ZrTiAg, (100)-oriented film, t ≈ 9 Å, outermost Ag atoms replaced with Li | DFT (PBEsol) | workfunction: 3.21 eV
strontium indium sulfide (Fddd, #70), Va_Sr defect, Wyckoff site 8b, x = 0.12, y = 0.12, z = 0.62, growth conditions minimizing the defect formation energy | r²SCAN+rVV10 with HSE06 band edges (remark: further charges may be stable) | formation energy (charge +2, Fermi level at VBM): 1.04 eV | formation energy (charge +1, Fermi level at VBM): 2.30 eV | formation energy (charge 0, Fermi level at VBM): 2.52 eV | formation energy (charge -2, Fermi level at VBM): 4.84 eV
Fe₃Ge (Fm3̄m, #225), +1.5% [111] uniaxial strain, lateral dimensions fixed | MS2 | total magnetic moment per atom: 1.54 μ_B/atom [measured: unstrained Fe3Ge (Fm-3m): saturation moment per atom 1.323 μB (saturation magnetisation)]
Y2Ni3GaGe4 (P-4m2) | DFT (r2SCAN) | free-carrier plasma frequency: 4.47 eV | RMS Fermi velocity: 5.92 ×10⁵ m/s | λ × ρ_0: 15.5 ×10⁻¹⁶ Ω m² | minimum plasma energy ħω_p: 3.00 eV | ħω_p (max): 5.05 eV | ρλ product along the best axis: 12.5 ×10⁻¹⁶ Ω m²
SrAg₂Al₃ (P6/mmm, #191) | DFT (r2SCAN) | E_f: -0.30 eV atom⁻¹
Gd₃Fe₄CmO₁₂ (Pm, #6) | hybrid DFT (HSE06) | size of the largest magnetic moment inside any gadolinium atomic sphere: 6.87 μ_B | largest absolute local magnetic moment on Cm (within atomic spheres): 6.40 μ_B | size of the largest magnetic moment inside any iron atomic sphere: 3.98 μ_B
Ag2TeSeS2 (Cc) | DFT (r2SCAN) | E_hull: 1 meV atom⁻¹ | E_coh: 2.83 eV atom⁻¹ | density ρ: 5.50 g/cc | energy of formation including the spin-orbit interaction: -0.082 eV atom⁻¹
Cu₂Nb₄O₁₁ (0 0 1) (Cc, #9) | r²SCAN+U | surface energy: 0.91 J m-2
Ba₃Pt₂In₃ (Cmcm, #63) | DFT (r2SCAN) | mean atomic volume: 30.9 A^3/atom
Li2CdCl4 (Imma) | DFT (r2SCAN) | m_e* (DOS): 0.44 m0 | conduction band effective density of states N_c at 300 K: 7.4e+18 cm⁻³ | gap to the next-higher conduction band: 0.46 eV | valence-band hole effective mass: 2.4 m0 | hole density-of-states effective mass: 2.4 m0 | valence band effective density of states N_v at 300 K: 9.1e+19 cm⁻³
K2AgPbBr6 (P21/c) | r²SCAN+rVV10 | D(E_F): 0.22 per eV per atom
RbBr·H₂O (Pmma, #51) | r²SCAN+rVV10 | Rb-site V_zz: -4.61 ×10²¹ V/m² | quadrupole asymmetry parameter for rubidium: 0.35 | magnitude of C_Q(Rb): 14.9 MHz | highest ν_NQR(Rb): 7.59 MHz | O-site V_zz: -14.1 ×10²¹ V/m² | quadrupole asymmetry parameter for oxygen: 0.83
TaCo (Pmma, #51) | hybrid DFT (HSE06) | calculated VBM–CBM gap: 0.00 eV
BiWO₄F (C2/m, #12) | DFT (r2SCAN) | F_vib including zero-point energy at 50 K: 58 meV atom⁻¹ | F_vib including zero-point energy at 100 K: 54 meV atom⁻¹ | F_vib including zero-point energy at 200 K: 38 meV atom⁻¹ | F_vib including zero-point energy at 298 K: 12 meV atom⁻¹ | F_vib including zero-point energy at 600 K: -102 meV atom⁻¹ | F_vib including zero-point energy at 1000 K: -309 meV atom⁻¹
amorphous Si87Zr13 oxynitride with 57% N | r²SCAN+rVV10 (remark: a learned potential made the glass; this method failed its lab check; its conductivities tend to be low) | diffuson thermal conductivity (Allen-Feldman) at 300 K: 1.06 W/(m·K) | thermal diffusivity at 300 K: 0.520 mm²/s
Zr₃Ni₂Zn₉ (Immm, #71) | DFT (r2SCAN) | CIELAB lightness L*: 77 | a*: -1 | color parameter b*: 2 | chroma C*: 2
CaPdIn (P31m, #157) | DFT (PBEsol) | density of electronic states g(E) within roughly 0.4 eV on either side of the Fermi level: 0.495 states/eV per atom
In₆TeO₁₂ (R3̄, #148), electron transport | r²SCAN + SOC | S (300 K, doping 1e+18 cm⁻³): -296 μV K⁻¹ | S (300 K, doping 1e+19 cm⁻³): -122 μV K⁻¹ | S (300 K, doping 1e+20 cm⁻³): -32 μV K⁻¹
Bi₂Ge₃Te₆ (R3m, #160) | r²SCAN+rVV10 | wavenumber shift per unit pressure of the highest-lying mode: 2.4 cm-1/GPa | mode Grüneisen parameter γ of the highest optical phonon: 0.38 | smallest Gruneisen parameter of phonon modes at 50 cm-1 and above: 0.1 | B: 30 GPa
Rh₅Zn₄Sn (P4/mmm, #123) | DFT (r2SCAN) | orbital-resolved DOS at E_F for Rh 4d (eV⁻¹ per Rh atom): 0.44 | orbital-resolved DOS at E_F for Zn 3d (eV⁻¹ per Zn atom): 0.015 | orbital-resolved DOS at E_F for Sn 5s (eV⁻¹ per Sn atom): 0.013 | orbital-resolved DOS at E_F for Sn 5p (eV⁻¹ per Sn atom): 0.12
iron(III) tantalate (Pnc2, #30) | r²SCAN+U | E_hull: 13 meV atom⁻¹ | density ρ: 7.61 g/cc | energy of formation including the spin-orbit interaction: -2.576 eV atom⁻¹
scheelite strontium tungstate, Va_O defect, at the chemical potential limit most favorable to the defect | r²SCAN with HSE06 band edges (remark: further charges may be stable) | formation energy ΔE_f with the Fermi level at the center of the bandgap: 1.59 eV
LiErO₂ (I4₁/amd, #141), electron transport | hybrid DFT (HSE06) | highest power factor normalised by the relaxation time at 300 K: 2.9 ×10¹⁰ W/(m K² s) | highest power factor normalised by the relaxation time at 600 K: 8.0 ×10¹⁰ W/(m K² s) | highest power factor normalised by the relaxation time at 900 K: 15 ×10¹⁰ W/(m K² s)
Pb₂Cu₂ZnO₂S₂ (I4/mmm, #139) | hybrid DFT (HSE06) | mean atomic volume: 15.9 A^3/atom